According to r2SCAN+rVV10, TaSb2(20-1) (C2/m) on SiC(110) (F-43m) has a shortest distance across the interface of 2.18 Å and a dipole-induced potential shift at the interface of -0.17 eV. At the r2SCAN meta-GGA level, CaZn2Bi2 (P-3m1, #164) shows a DOS near EF (about ±0.2 eV) of 0.042 states/eV per atom. According to r2SCAN+rVV10, non-crystalline Sn23In9.9Ga2.5O64.6 (remark: a learned potential made the glass; this method failed its lab check; its conductivities tend to be low) has a κAF at room temperature of 0.815 W m-1 K-1 and a thermal diffusivity (300 K) of 0.332 mm²/s. According to r2SCAN meta-GGA, La7In (Fm-3m, #225) has an electric field gradient (EFG) Vzz at indium nuclei of 0.00 ×10²¹ V/m². According to r2SCAN with HSE06 band edges, vanadium replacing La in La4Si2O7S3 (I41/amd, #141) (16h position, fractional coordinates 0, 0.01, 0.34, optimal growth conditions for forming this defect) (remark: further charges may be stable) has a formation energy ΔEf with the Fermi level at the center of the bandgap of 1.54 eV. At the r2SCAN meta-GGA level, the (021) surface of CaNi2O3(O2) (Pmmn, #59) (top layer 2 O, then O) shows a surface energy γ of 0.7 J/m^2. According to r2SCAN+rVV10, HoHg(100) (Pm-3m) on TiC(100) (Fm-3m), lattice match 2 has a W_sep of 2.56 J/m^2, a shortest distance across the interface of 2.37 Å and a ΔΦ (film relative to the substrate) of -1.30 eV. According to r2SCAN + SOC, La2Co2Ga (Immm, #71) has an orbital moment per Co atom (M ∥ c) of 0.072 μ_B. According to r2SCAN meta-GGA, Ba4PtRe2O12 (C2/m, #12) has a hull distance of 0.0 meV per atom, an E_coh per atom of 5.67 eV/atom, a ρ of 7.78 g/cm^3 and an E_form (SOC) of -2.351 eV/atom. At the r2SCAN+rVV10 level, I4/mmm TiAl3(101) on P-4m2 HgCdTe2(001) [zincblende (100)] (remark: this method failed a lab check: work of separation) shows a W_sep of 1.44 J/m^2. According to r2SCAN+rVV10, Sr3Pd2As3 (Cmcm, #63) has a ⟨ε2^inter⟩ (800–2500 nm) of 6.1. At the r2SCAN meta-GGA level, Zr3Ta2Ga3 (P63/mcm) shows an ε2^inter(3 eV) of 13 and an ε2^inter(5 eV) of 9.4. According to r2SCAN meta-GGA, Zr4In (Imma, #74) has a CIELAB lightness of 79, an a* of 2, a b* of 2 and a chroma (C*ab) of 3. As measured, MoSe1.8Te0.2 (alloy, P63/mmc) has an optical gap of 1.49 eV (1 layer, photoluminescence peak). According to HSE06+D3(BJ), a nanosheet of ordered MoSe1.8Te0.2 (Cm, #8) (thickness 1 layer) has a calculated Eg of 1.9 eV. According to r2SCAN+U, TiVO4 (Cm, #8) has a T_Curie of 32 K, a molecular-field ordering temperature of 43 K, a θCW of 43 K, a spin wave (SW) bandwidth WSW of 33 meV, a Dsw of 67 meV Å² and an exchange stiffness of 0.40 pJ/m. At the r2SCAN meta-GGA level, AgAlS2 (Pna21, #33) (at 300 kelvin) shows a 50% thermal conductivity accumulation frequency at 100 nm grain size of 45 1/cm and a 90% thermal conductivity accumulation frequency at 100 nm grain size of 347 1/cm. At the r2SCAN + SOC level, holes in ZnGaON (Pca21) shows an absolute Seebeck coefficient S(T = 600 K) at doping level N = 1e+18 cm⁻³ of 700 uV/K, an absolute Seebeck coefficient S(T = 600 K) at doping level N = 1e+19 cm⁻³ of 502 uV/K, an absolute Seebeck coefficient S(T = 600 K) at doping level N = 1e+20 cm⁻³ of 306 uV/K and an absolute Seebeck coefficient S(T = 600 K) at doping level N = 1e+21 cm⁻³ of 132 uV/K. At the r2SCAN shifted to the HSE06 gap level, Rb2IrTe3O12 (C2/m, #12) shows a long-wavelength index of refraction of 2.11, an optical permittivity ε_opt of 4.46, a refractive index at 589 nm of 1.95, a long-wavelength Δn of 0.209, a birefringence value (Δn) at λ = 589 nm of 0.314 and a photon energy at which the direct absorption coefficient reaches 1 μm⁻¹ of 1.61 eV. According to HSE06 + SOC, hole carriers in CdGeAsP (Cc, #9) has an absolute Seebeck coefficient S(T = 300 K) at doping level N = 1e+18 cm⁻³ of 345 uV/K, an absolute Seebeck coefficient S(T = 300 K) at doping level N = 1e+19 cm⁻³ of 181 uV/K, an absolute Seebeck coefficient S(T = 300 K) at doping level N = 1e+20 cm⁻³ of 95 uV/K and an absolute Seebeck coefficient S(T = 300 K) at doping level N = 1e+21 cm⁻³ of 42 uV/K. According to r2SCAN meta-GGA, SrWBS5 (P-1, #2) has a V/N of 23 Å³/atom. At the r2SCAN+U shifted to the HSE06 gap level, La3Co2ScO9 (P-3m1, #164) shows a photon energy at which the direct absorption coefficient reaches 1 μm⁻¹ of 4.01 eV, a calculated absorption onset relative to the band gap of 0.16 eV, a photon energy at which the direct absorption coefficient reaches 10 μm⁻¹ of 4.27 eV, an α_direct at λ = 589 nm of 0.00 per μm and an ideal solar cell efficiency for a 0.5 μm thick absorber with direct absorption only of 0.0 %. According to r2SCAN+U, Lu3TiO6 (Ia-3, #206) has an incompressibility of 168 GPa. At the SCAN level, Ba2TiSnS6 (Fm-3m, #225) shows a calculated Eg of 0.0 eV. According to r2SCAN+rVV10, Fr2TlAlCl6 (Fm-3m, #225) has an average atomic basin volume of francium from Bader analysis of 43.1 Å3, an average atomic basin volume of thallium from Bader analysis of 28.6 Å3, an average atomic basin volume of aluminum from Bader analysis of 4.2 Å3 and an average atomic basin volume of chlorine from Bader analysis of 31.4 Å3. At the r2SCAN meta-GGA level, PtAg3 (Pm-3m, #221) ((111)-plane biaxial strain: -1%) shows a unit cell dimension a of 4.037 Å, a ρ of 13.10 g/cm^3, a mean nearest-neighbour distance of 2.836 Å, a smallest first-neighbour distance of platinum of 2.836 Å, a largest Pt–ligand distance in the first coordination shell of 2.873 Å and a (111) out-of-plane strain of 0.934 %. At the r2SCAN meta-GGA level, AgRhSe2 (R-3m, #166) shows an occupation n_4d per Ag atom of 9.8, a normalized first moment of the occupied Ag 4d projected density of states about the VBM of -3.92 eV, an occupation n_4d per Rh atom of 8.0, a normalized first moment of the occupied Rh 4d projected density of states about the VBM of -2.44 eV, an occupation n_4p per Se atom of 4.4 and a normalized first moment of the occupied Se 4p projected density of states about the VBM of -3.41 eV. At the r2SCAN with HSE06 band edges level, interstitial Ge in Er2Ge2O7 (P41212) (remark: further charges may be stable) shows a zero-phonon line for electron capture in charge state +4 of 3.07 eV, a Franck–Condon shift for electron capture at charge +4 of 1.62 eV, an average phonon energy ⟨ħω⟩ for electron trapping at a defect of charge +4 of 27 meV, a peak emission energy Eem for electron capture at charge +4 (if radiative) of 1.45 eV and a PL band width W(300 K) for electron capture by the +4 state of 0.71 eV. At the r2SCAN meta-GGA level, Y6RhAl2 (P-62m, #189) shows a V/N of 27 Å³/atom. At the HSE06 hybrid DFT level, MgYSn2 (P4/mmm, #123) (applied [001]–[110] shear of +0.75%) shows a lowest zone-centre optic mode frequency (negative when imaginary) of 85.03 1/cm. According to r2SCAN+U, SmMnTeO6 (Cc, #9) (remark: 4f levels left out) has a calculated lowest direct bandgap of 1.46 eV and a bandgap calculated with spin–orbit coupling (SOC) of 1.32 eV. At the r2SCAN+rVV10 level, Nd3GeTe2 (Fddd, #70) shows an enthalpy of formation of -1.6 eV/atom. At the r2SCAN meta-GGA level, Rb4MgCdPb2 (C2/m) shows a hole effective mass along [010] of 0.65 m₀, a hole mass 18° off the ab-plane normal of 1.4 m₀ and a m* of holes at 18° from the a-axis of 3.8 m₀.